Computed values

formula  space group  system  functional  result  experiment
body-centered cubic Li  -  -0.75% biaxial strain in the (111) plane  DFT-PBEsol  a-axis length 3.423 Å; calculated density 0.575 g/cm³; ⟨dNN⟩ 2.956 Å; minimum first-shell coordination distance d_min of Li 2.956 Å; first-shell Li bond distance (max.) 2.988 Å; strain component in the direction normal to (111) 0.481 %  unstrained Li (bc cubic, Im-3m): density = 0.534 g/cm³ (293 K); unstrained Li (cI2, Im-3m): a = 3.509 Å (298 K)
orthorhombic FeMnNi  Fmm2  +1% uniaxial strain along [100]  DFT-PBE  a-axis length 3.531 Å; b-axis lattice constant 3.565 Å; unit-cell parameter c 10.57 Å; calculated density 8.462 g/cm³; ⟨dNN⟩ 2.476 Å; minimum first-shell coordination distance d_min of Fe 2.461 Å  -
A15 Mo3Ga  -  -  DFT-r2SCAN  a-axis length 4.939 Å; calculated density 9.854 g/cm³; ⟨dNN⟩ 2.543 Å  a = 4.945 Å (A15)
InGaN2  R-3m  -  DFT-PBEsol  a-axis length 3.134 Å; unit-cell parameter c 15.43 Å; calculated density 8.067 g/cm³; ⟨dNN⟩ 2.188 Å; minimum first-shell coordination distance d_min of In 2.291 Å; first-shell In bond distance (max.) 2.291 Å  -
α-GeTe  R3m  -1% uniaxial strain along [1-100]  DFT-r2SCAN  a-axis length 4.159 Å; unit-cell parameter c 11.08 Å; calculated density 5.971 g/cm³; ⟨dNN⟩ 2.798 Å; minimum first-shell coordination distance d_min of Ge 2.798 Å; first-shell Ge bond distance (max.) 3.303 Å  unstrained GeTe (R3m): a = 4.16, c = 10.677 Å (powder XRD), density = 6.19 g/cm³ (298 K)
zinc-blende CdTe  F-43m  P substituting for Te, 1 in 16  DFT-PBE  a-axis length 6.568 Å; average distance from the dopant site to its 4 nearest neighbors 2.534 Å; volumetric strain based on volume per atom -2.248 %  -
rhombohedral NaYS2  R-3m  -  DFT-PBEsol  a-axis length 3.935 Å; unit-cell parameter c 19.76 Å; calculated density 3.308 g/cm³; ⟨dNN⟩ 2.766 Å; mean Na–neighbor distance (6 nearest neighbors) 2.895 Å  a = 3.968, c = 19.89 Å (α-NaFeO2 type, X-ray diffraction)
cubic perovskite RbMgF3  -  -  DFT-PBEsol  a-axis length 4.063 Å; calculated density 4.129 g/cm³; ⟨dNN⟩ 2.200 Å  -
Zr3CN  R3c  O substituting for C, 1 in 6  DFT-r2SCAN  a-axis length 5.691 Å; unit-cell parameter c 15.90 Å; average distance from the dopant site to its 6 nearest neighbors 2.320 Å; volumetric strain based on volume per atom -0.641 %  -
stannite Cu2HgSiTe4  I-42m  Al substituting for Si, 1 in 4  DFT-PBEsol  a-axis length 6.095 Å; unit-cell parameter c 11.91 Å; average distance from the dopant site to its 4 nearest neighbors 2.618 Å; volumetric strain based on volume per atom 0.703 %  -
B1 RbCl  -  at 0.5 GPa  DFT-PBEsol  a-axis length 6.480 Å; calculated density 2.952 g/cm³; ⟨dNN⟩ 3.240 Å; minimum first-shell coordination distance d_min of Rb 3.240 Å; first-shell Rb bond distance (max.) 3.240 Å; volumetric change -2.792 %  RbCl (cubic, Fm-3m) at ambient pressure: density = 2.8 g/cm³ (given as specific gravity); RbCl (rocksalt, Fm-3m) at ambient pressure: a = 6.534 Å
hexagonal CaGa2P2  P63/mmc  -  DFT-PBE  a-axis length 3.869 Å; unit-cell parameter c 16.53 Å; calculated density 3.741 g/cm³; ⟨dNN⟩ 2.544 Å; minimum first-shell coordination distance d_min of Ca 2.928 Å; first-shell Ca bond distance (max.) 2.928 Å  a = 3.824, c = 16.393 Å (hexagonal, single crystal, 200 K), density = 3.853 g/cm³ (hexagonal, single crystal, 200 K, X-ray density)
InN  -  -1.2% biaxial strain in the (0001) plane  DFT-PBEsol  a-axis length 3.489 Å; unit-cell parameter c 5.757 Å; calculated density 7.050 g/cm³; ⟨dNN⟩ 2.141 Å; minimum first-shell coordination distance d_min of In 2.141 Å; first-shell In bond distance (max.) 2.154 Å  unstrained InN (hexagonal, P63mc): density = 6.88 g/cm³ (298 K); unstrained InN (wurtzite, P63mc): a = 3.53, c = 5.7 Å (powder X-ray diffraction)
NaCl-type ScP  -  -  DFT-PBEsol  a-axis length 5.250 Å; calculated density 3.486 g/cm³; ⟨dNN⟩ 2.625 Å  a = 5.312 Å (NaCl type), density = 3.365 g/cm³ (NaCl type, powder, x-ray density)
trigonal GaAl2P2As  P3m1  +3% biaxial strain in the (0001) plane  DFT-PBEsol  a-axis length 4.029 Å; unit-cell parameter c 9.436 Å; calculated density 3.262 g/cm³; ⟨dNN⟩ 2.395 Å; minimum first-shell coordination distance d_min of Al 2.367 Å; first-shell Al bond distance (max.) 2.463 Å  -
tetragonal CdAs2  I4122  -1.6% biaxial strain in the (001) plane  DFT-PBEsol  a-axis length 7.830 Å; unit-cell parameter c 4.737 Å; calculated density 5.998 g/cm³; ⟨dNN⟩ 2.529 Å; minimum first-shell coordination distance d_min of As 2.453 Å; first-shell As bond distance (max.) 2.679 Å  unstrained CdAs2 (tetragonal, I4122): a = 7.954, c = 4.678 Å (300 K), density = 5.8 g/cm³
trigonal BaAlSiH  P3m1  -  DFT-PBEsol  a-axis length 4.299 Å; unit-cell parameter c 5.086 Å; calculated density 3.945 g/cm³; ⟨dNN⟩ 2.140 Å; mean Ba–neighbor distance (3 nearest neighbors) 2.558 Å  a = 4.309 Å (powder)
B19 MgCd  -  -  DFT-PBEsol  a-axis length 4.923 Å; b-axis lattice constant 3.205 Å; unit-cell parameter c 5.187 Å; calculated density 5.547 g/cm³; ⟨dNN⟩ 3.017 Å  a = 5 Å (oP4, on the paper's own axes)
Sb2SeTe2  -  2D slab  DFT-PBE  a-axis length 4.229 Å; thickness t measured between outermost atomic centres 7.285 Å  -
tetragonal Pb3SnO4  P4mm  Ag substitutional on Sn, 1 in 4  rev-vdW-DF2  a-axis length 3.991 Å; unit-cell parameter c 9.877 Å; average distance from the dopant site to its 4 nearest neighbors 2.395 Å; volumetric strain based on volume per atom -0.923 %  -
Mg3Sb2  P-3m1  -  DFT-PBEsol  a-axis length 4.555 Å; unit-cell parameter c 7.186 Å; calculated density 4.069 g/cm³; ⟨dNN⟩ 2.876 Å  a = 4.58, c = 7.24 Å (La2O3 type), density = 3.99 g/cm³
HfZrO4  Pc  N substitutional on O (site 2 of 4), 12.5% N  DFT-r2SCAN  a-axis length 5.137 Å; b-axis lattice constant 5.225 Å; unit-cell parameter c 5.337 Å; average distance from the dopant site to its 4 nearest neighbors 2.260 Å; volumetric strain based on volume per atom 1.740 %  -
orthorhombic HfNbN2  Imma  at 2.5 GPa  DFT-PBEsol  a-axis length 6.258 Å; b-axis lattice constant 8.844 Å; unit-cell parameter c 6.257 Å; calculated density 11.49 g/cm³; ⟨dNN⟩ 2.203 Å; minimum first-shell coordination distance d_min of Nb 2.211 Å  -
Pb2MoWO8  I-4  -  DFT-PBEsol  a-axis length 5.447 Å; unit-cell parameter c 11.94 Å; calculated density 7.710 g/cm³; ⟨dNN⟩ 1.923 Å; minimum first-shell coordination distance d_min of Pb 2.581 Å; first-shell Pb bond distance (max.) 2.623 Å  PbMo0.5W0.5O4 (alloy, tungstenian wulfenite (chillagite), I41/a): density = 7.5 g/cm³ (single crystal, natural mineral, specific gravity, W:Mo about 1:1)